Simulation summary

Compound, Space group, Case, Method, Remark, Result, experimental value
ordered inverse spinel Mg2TiO4, -, "F incorporated on the O sublattice (F_O), 8d site (0.03, 0.26, 0.75)", r2SCAN with HSE06 band edges, further charges may be stable, zero phonon line (hole capture at charge 0) 3.93 eV; relaxation energy (hole capture at charge 0) 1.12 eV; mean phonon energy (hole capture at charge 0) 73 meV; lower bound on the Huang Rhys factor (hole capture at charge 0) 15.3; classical barrier to nonradiative capture (hole capture at charge 0) 1.75 eV; emission peak if radiative (hole capture at charge 0) 2.81 eV, -
tetragonal Ru2Ge3, -, -, HSE06 + SOC, -, "undoped conductivity over relaxation time (a, 600 K) 0.0038 ×10¹⁸ per Ω m s; undoped conductivity over relaxation time (a, 900 K) 0.081 ×10¹⁸ per Ω m s; undoped conductivity over relaxation time (c, 600 K) 0.0090 ×10¹⁸ per Ω m s; undoped conductivity over relaxation time (c, 900 K) 0.19 ×10¹⁸ per Ω m s", -
SrMoF6, R-3, -, r2SCAN+U, -, magnetic moment 0.2 μB/atom, -
RbPtO6I, P312, using the KPtO6I cell parameters, HSE06+BSE, -, energy of the lowest bright exciton 2.950 eV, -
Co(NO3)2·2H2O, P21/c, -, r2SCAN+U+rVV10, -, gap slope with pressure -58.1 meV/GPa; theoretical gap slope with log volume 1.60 eV; theoretical least direct gap slope with log volume 1.41 eV; log moment slope with log volume 0.01; hydrostatic bulk modulus 27.5 GPa, -
Ti3O5, P2/c, -, HSE06, -, theoretical band gap 1.6 eV, "Ti3O5 (C2/m): band gap = 0.3 eV (single crystal, 295 K, onset of optical conductivity from polarized reflectivity)"
WMoB, Fmmm, -, PBEsol, -, volume 12 Å³/atom, -
Cs3SbO3, P2_13, -, r2SCAN+rVV10 shifted to the HSE06 gap, -, refractive index at long wavelengths 1.84; electronic permittivity 3.40; refractive index at 589 nm 1.90; Abbe number 21; onset of direct absorption at 1 per μm 4.29 eV; theoretical onset above band gap 0.04 eV, -
La7HgBr12, R-3, -, r2SCAN+rVV10, -, formation energy -1.9 eV/atom, -
TaSn, I4/mmm, -, vdW-DF-cx, -, density of states within about 0.2 eV of the Fermi level 0.793 states/eV per atom; mean Fermi velocity 3.876 10⁵ m/s, -
CrTaO5, Pnma, -, r2SCAN+U, -, nearest neighbours (Cr–O) 1.66 Å; nearest neighbours (Ta–O) 1.90 Å, -
YInBi, I4/mmm, -, r2SCAN+rVV10, -, absorption of a small sphere in water (400 to 700 nm) 15 μm²/μm³; absorption of a small sphere in water (700 to 1350 nm) 4.4 μm²/μm³, -
W5Si2, I4/mmm, -, r2SCAN, -, magnetic moment 0.0 μB/atom, -
Nb4CTe5, C2/m, -, r2SCAN, -, reflectance (450 nm) 43 %; reflectance (550 nm) 43 %; reflectance (633 nm) 43 %; reflectance (650 nm) 43 %, -
wurtzite LiBr, -, -, r2SCAN, -, shear modulus 7 GPa; Young's modulus 19 GPa, "LiBr (NaCl structure, Fm-3m): shear modulus = 15.02 GPa (polycrystal, 298 K, Voigt-Reuss-Hill average of single-crystal constants, from single-crystal elastic constants), Young's modulus = 37.67 GPa (polycrystal, 298 K, Voigt-Reuss-Hill average of single-crystal constants, from single-crystal elastic constants)"
Hg3BeS4, I-42m, -, r2SCAN, -, volume 22 Å³/atom, -
BiMgO3, Pnma, -, r2SCAN + SOC, "The undoped crystal's own electrons and holes change the coefficient by 10 μV/K or more up to 10²¹ per cm³ at 300 K, up to 10²¹ at 600 K and up to 10²¹ at 900 K, and the second set's often at heavier doping and lower temperature too. Those values hang on the overlap, and on giving electrons and holes the same relaxation time. r2SCAN can close a real gap. HSE06 gives these bands no gap", undoped conductivity over relaxation time (300 K) 38 ×10¹⁸ per Ω m s; undoped conductivity over relaxation time (600 K) 49 ×10¹⁸ per Ω m s; undoped conductivity over relaxation time (900 K) 54 ×10¹⁸ per Ω m s, -
CsInBr2, R-3m, -, LDA, -, electron effective mass 0.45 m_e, -
C2I4O2Pt2, C2/c, at a pressure of 6 GPa, TASK, -, theoretical band gap 1.8 eV, -
CoAlF5, Immm, -, PBEsol, -, largest spin moment on one atom 2.599 μB, -
Ba4AuSn, C2/c, -, r2SCAN, -, field gradient Vzz (Sn) 7.53 ×10²¹ V/m², -
CoC4N2H4Cl2, Cmmm, "nanosheet, 1 ML", r2SCAN+rVV10, doubtful, cleavage energy 0.3 J/m2, -
LaAu2Al5, Immm, -, r2SCAN, -, theoretical band gap with spin-orbit coupling 0.00 eV, -
AgInTeSe, I212121, -, r2SCAN + SOC, "The undoped crystal's own electrons and holes change the coefficient by 10 μV/K or more up to 10¹⁸ per cm³ at 600 K and up to 10¹⁹ at 900 K, and the second set's often at heavier doping and lower temperature too. Those values, of which some even have their sign reversed, hang on the gap, and on giving electrons and holes the same relaxation time. r2SCAN usually makes a gap too narrow. HSE06 gives these bands a gap of 0.81 eV", undoped Seebeck coefficient (300 K) -512 μV/K; undoped Seebeck coefficient (600 K) -256 μV/K; undoped Seebeck coefficient (900 K) -174 μV/K, -